Simulation summary

r2SCAN+rVV10 predicts that Sr₄GeP₄ (#218) has a Pugh ratio (K/G) of 1.62, a longitudinal sound velocity vL of 5.09 km/s, a vt of 2.97 km/s, a Debye-averaged speed of sound of 3.29 km/s, a characteristic Debye temperature Θ of 326 K and a κph,min of 0.68 W m⁻¹ K⁻¹. r2SCAN+rVV10 gives a V(Pt)[0] center in PtAc₄Se₃ (#65) (Pt-rich) a formation energy without structural relaxation of 2.98 eV and a ΔM_net of 0.0 μB. optPBE-vdW predicts that MgScZr (P3m1) has a c-axis resistivity–mean free path product of 22.64 10⁻¹⁶ Ω m². r2SCAN+rVV10 predicts that AlSb(110) [F4̄3m]/TlSbTe₂(101̄4) [R3̄m] has a work per unit area to separate the interface into two free surfaces of 0.74 J m⁻², a shortest nearest-neighbour distance across the interface of 2.67 Å and an interfacial dipole shift of 0.41 eV. r2SCAN+rVV10 predicts that the Ir(111)–ZrO₂(1̄11) (baddeleyite type) interface has an interfacial distance of 1.91 Å. r2SCAN+U predicts that VAl₃O₆ (#5) has a magnetic moment of 0.00 μ_B/atom. r2SCAN + SOC predicts that FeW₄Ta₅ (#123) has an orbital moment μL of Fe for spins parallel to the c axis of 0.087 μB and an orbital magnetic moment of iron with spins along the a axis of 0.081 μB. DFT (r2SCAN) predicts that Sn₂Ba (#194) has a ρλ product along the least favorable axis of 272 ×10⁻¹⁶ Ω m². DFT (r2SCAN) predicts that monoclinic yttrium oxytungstate (at T = 300 K) has an a-axis lattice thermal conductivity of a single 100 nm grain of 3.0 W m⁻¹ K⁻¹, a lattice contribution to the thermal conductivity along b within one grain of size 100 nm of 3.6 W m⁻¹ K⁻¹ and a grain-interior phonon thermal conductivity parallel to c at 100 nm grain size of 2.9 W m⁻¹ K⁻¹. r2SCAN+rVV10 gives RbAg2InBr6 (R3) an E_hull of 51 meV per atom, an energy of cohesion of 2.81 eV/atom and a volumetric mass density of 4.92 g cm⁻³. r2SCAN+D3(BJ)-ATM gives Ca₄AsSeSCl (#119) (+1% uniaxial deformation along [100]) an energy difference ΔE with respect to the unstrained lattice of 0.874 meV per atom and an applied uniaxial stress (σ > 0 for tension) of 1.111 GPa. r2SCAN + SOC predicts that electron transport in MgS (magnesium monosulfide) (#160) has a (S²σ/τ)_max at T = 300 K of 2.2 ×10¹⁰ W/(m K² s), a (S²σ/τ)_max at T = 600 K of 6.1 ×10¹⁰ W/(m K² s) and a (S²σ/τ)_max at T = 900 K of 13 ×10¹⁰ W/(m K² s). hybrid DFT (HSE06) predicts that AmCrSrBaO₆ (#15) has a maximum magnitude of the atomic-sphere moment μ(Am) of 4.03 μB and a maximum magnitude of the atomic-sphere moment μ(Cr) of 2.42 μB. strained cells' levels (r2SCAN, without spin-orbit coupling) gives beta-diboron trioxide (temperature: 300, bands: hse06, carriers: electrons, doping: 19) an electron deformation potential of 9.9 eV. DFT (r2SCAN) predicts that Y3RuGa (Fmmm) has a per-atom electron population of the occupied Y(4d) states of 2.0, a barycentre of the filled part of the Y 4d band referenced to the Fermi energy of -1.82 eV, a per-atom electron population of the occupied Ru(4d) states of 7.5, a barycentre of the filled part of the Ru 4d band referenced to the Fermi energy of -1.99 eV, a per-atom electron population of the occupied Ga(4s) states of 1.2 and a barycentre of the filled part of the Ga 4s band referenced to the Fermi energy of -6.42 eV. r2SCAN+rVV10 gives Ag₈LaTe₆ (#148) a barycentre of the filled part of the Te 5s band referenced to the Fermi energy of -10.93 eV, a per-atom electron population of the occupied Te(5p) states of 4.6 and a barycentre of the filled part of the Te 5p band referenced to the Fermi energy of -2.30 eV. DFT (r2SCAN) gives MgMn5Se6 (C2/m) a bulk elastic modulus of 71 GPa. r2SCAN+rVV10 gives KGeBrF2 (P21/m) an average Bader charge of K of 0.89 e, an average Bader charge of Ge of 1.31 e, an average Bader charge of Br of -0.65 e and an average Bader charge of F of -0.78 e. DFT-LDA gives MgSiF₆ (magnesium fluosilicate) (#225) a wavenumber of the lowest-lying optical phonon at the Brillouin zone centre (negative if imaginary) of -49.43 cm^-1. DFT (r2SCAN) predicts that Ca2LaTaN4 (Pmn21) has an E_hull of 0.0 meV per atom, an energy of cohesion of 5.90 eV/atom, a volumetric mass density of 5.38 g cm⁻³ and a formation energy per atom including spin-orbit coupling of -1.493 eV/atom. DFT (r2SCAN) gives PdIr₈ (#139) a ΔEf of 0.05 eV/atom. HSE06+D3 gives MoSe2 (P-6m2) an atomic volume of 21.9 Å^3/atom. r2SCAN+U predicts that CuCaO₂ (#5) has a ΔEf of -1.88 eV/atom. rev-vdW-DF2 gives TiSn₄S₄Se₆ (#156) (remark: doubtful: the gap is so narrow that the bands may be inverted) a directional harmonic mean hole mass ⟨1/mh*⟩⁻¹ of 1.026 mₑ. hybrid DFT (HSE06) gives Hᵢ–F(O) in wurtzite zinc monoxide (remark: F_O–H_i(+2) is lower with its parts further apart) a binding energy (energy cost of separating the pair) for Fermi energy at the valence band edge of -0.51 eV and a binding energy (energy cost of separating the pair) for Fermi energy at mid-gap of -0.51 eV. DFT (r2SCAN) gives Zr₂CaSrO₆ (#65) an energy offset between the first and second valence bands of 0.00 eV. Boltzmann equation in PET-OMat, on a structure that the potential relaxed and DFT didn't predicts that Ga₄CoZnO₈ (#216) (temperature: 300) has a directionally averaged lattice contribution to the thermal conductivity at 300 K (MLFF + BTE) of 18.36 W m⁻¹ K⁻¹, a MLIP-BTE lattice thermal conductivity κL in the best-conducting direction at 300 K of 18.36 W m⁻¹ K⁻¹, a lattice thermal conductivity along the least conductive direction at 300 K (BTE, machine-learned potential) of 18.36 W m⁻¹ K⁻¹, a max-to-min anisotropy ratio of the phonon thermal conductivity at 300 K from BTE calculations with a machine-learned force field of 1.00, an average lattice thermal conductivity without isotope scattering at 300 K from the Boltzmann transport equation with a machine-learned interatomic potential of 18.54 W m⁻¹ K⁻¹ and a mean relative phonon linewidth at 300 K (BTE, machine-learning potential) of 1.70 %. DFT-LDA gives AgBSe₂ (#15) (remark: doubtful: it includes the strain energy of another functional's geometry) a ΔEf of 0.01 eV/atom. r2SCAN+rVV10 predicts that scheelite-type silver(I) perrhenate(101) has a surface energy γ of 0.44 J m⁻². BEEF-vdW gives Ba2ScAuS6 (Fm-3m) a D(E) averaged from about 0.2 eV below to about 0.2 eV above EF of 0.659 states/eV per atom. As measured, KN3 (I4/mcm) has a volume of 16.62 Å³/atom (diffraction). DFT (PBEsol) predicts that KN3 (R-3m) has an atomic volume of 20.0 Å^3/atom. r2SCAN+rVV10 gives Im-3m Na(110) on P63/mmc Sm(0001) a work per unit area to separate the interface into two free surfaces of 1.01 J m⁻², a shortest nearest-neighbour distance across the interface of 3.43 Å and a work function of Na minus that of Sm of -0.454 eV.